crystal, space group, system, theory, remark, result, measured
La₄In₂O, "I4/mmm, tetragonal", -, r²SCAN, -, cell parameter a 4.928 Å; cell length c 17.46 Å; mass density 6.276 g/cc; nearest-neighbor distance averaged over all atoms 2.866 Å, -
LiBa3Ru2O9, P-3m1, -, r²SCAN, -, cell parameter a 5.675 Å; cell length c 6.987 Å, -
AlB2-type erbium disilicide, -, -, vdW-DF-cx, -, cell parameter a 4.076 Å; cell length c 3.810 Å, "a = 3.79, c = 4.085 Å (AlB2 type)"
CoPt3Ni2Al6, C2/m, "Cd substituting for Al (next to 2 Co, 2 Ni and 4 Pt), 1 in 12", r²SCAN, not the ground state, cell parameter a 7.343 Å; b-axis length 12.71 Å; cell length c 4.232 Å; average nearest-neighbor distance at the 8-coordinate dopant site 2.722 Å; volume change per atom 2.111 %, -
GeSi₂, "P3̄m1, trigonal", at a pressure of 1.5 GPa, r²SCAN, -, cell parameter a 3.874 Å; cell length c 9.483 Å; mass density 3.470 g/cc; nearest-neighbor distance averaged over all atoms 2.357 Å; minimum first-shell coordination distance d_min of Ge 2.378 Å; longest center-to-vertex distance in the Ge coordination polyhedron 2.392 Å, -
TeSeO₆, "R3̄, rhombohedral", uniaxially strained by -1.2% along [0001], r²SCAN, -, cell parameter a 4.809 Å; cell length c 12.48 Å; mass density 6.028 g/cc; nearest-neighbor distance averaged over all atoms 1.810 Å; minimum first-shell coordination distance d_min of O 1.793 Å; longest center-to-vertex distance in the O coordination polyhedron 1.928 Å, -
Zr₄Ir₄FeCoNi₂Al₄, "I4̄2m, tetragonal", +1.5% equibiaxial strain in (001), GGA-PBEsol, -, cell parameter a 6.257 Å; cell length c 12.18 Å; mass density 10.26 g/cc; nearest-neighbor distance averaged over all atoms 2.681 Å; minimum first-shell coordination distance d_min of Ir 2.682 Å; longest center-to-vertex distance in the Ir coordination polyhedron 2.692 Å, -
CsCeCdSe₃, "Cmcm, orthorhombic", -, r²SCAN, -, cell parameter a 4.401 Å; b-axis length 16.092 Å; cell length c 11.489 Å, "a = 4.388, b = 15.758, c = 11.424 Å (153 K, diffraction, on the paper's own axes)"
Co₂GaGe, "Fm3̄m, cubic", uniaxially strained by +0.75% along [111], GGA-PBEsol, -, cell parameter a 5.720 Å; mass density 9.234 g/cc; nearest-neighbor distance averaged over all atoms 2.471 Å; minimum first-shell coordination distance d_min of Co 2.471 Å; longest center-to-vertex distance in the Co coordination polyhedron 2.496 Å; strain averaged over the two transverse directions -0.268 %, -
ZrIr, "Pm3̄m, cubic", -, B3LYP, -, cell parameter a 3.326 Å, a = 3.318 Å (diffraction)
ErAu₂, "I4/mmm, tetragonal", -, revTPSS, -, cell parameter a 3.643 Å; cell length c 8.916 Å, "a = 3.662, c = 8.92 Å (MoSi2 type)"
Na3WO4Cl, P4/nmm, -, BLYP, -, cell parameter a 7.657 Å; cell length c 5.456 Å, "a = 7.518, c = 5.36 Å (293 K, diffraction)"
Sr₂MgGa₃Sn₄, "C222, orthorhombic", "antimony substitutional on tin (Sb_{Sn}) (site 1 of 3), on 1 of 12 sublattice sites", r²SCAN, -, cell parameter a 7.189 Å; b-axis length 6.995 Å; cell length c 10.70 Å; average nearest-neighbor distance at the 4-coordinate dopant site 2.860 Å; volume change per atom 0.298 %, -
1T-titanium disulfide, "P3̄m1, trigonal", uniaxially strained by +1% along [0001], r²SCAN+D3(BJ), -, cell parameter a 3.401 Å; cell length c 5.742 Å; mass density 3.234 g/cc; nearest-neighbor distance averaged over all atoms 2.416 Å; minimum first-shell coordination distance d_min of S 2.416 Å; longest center-to-vertex distance in the S coordination polyhedron 2.416 Å, "unstrained TiS2 (CdI2 type, P-3m1): a = 3.405, c = 5.687 Å; unstrained TiS2 (P-3m1): density = 3.22 g/cm³ (293 K)"
1T-HfS2, P-3m1, at 3 GPa, r²SCAN+D3(BJ), -, cell parameter a 3.578 Å; cell length c 5.599 Å; mass density 6.490 g/cc; nearest-neighbor distance averaged over all atoms 2.518 Å; minimum first-shell coordination distance d_min of S 2.518 Å; longest center-to-vertex distance in the S coordination polyhedron 2.518 Å, "HfS2 (hexagonal, P-3m1) at ambient pressure: a = 3.63, c = 5.86 Å, density = 6.03 g/cm³ (theoretical density)"
Sr₂SnO₄ (strontium orthostannate), "Cmce, orthorhombic", "vanadium substitutional on strontium, x_V = 8.33%", HSE, -, cell parameter a 5.730 Å; b-axis length 12.48 Å; cell length c 5.779 Å; average nearest-neighbor distance at the 8-coordinate dopant site 2.645 Å; volume change per atom -0.325 %, -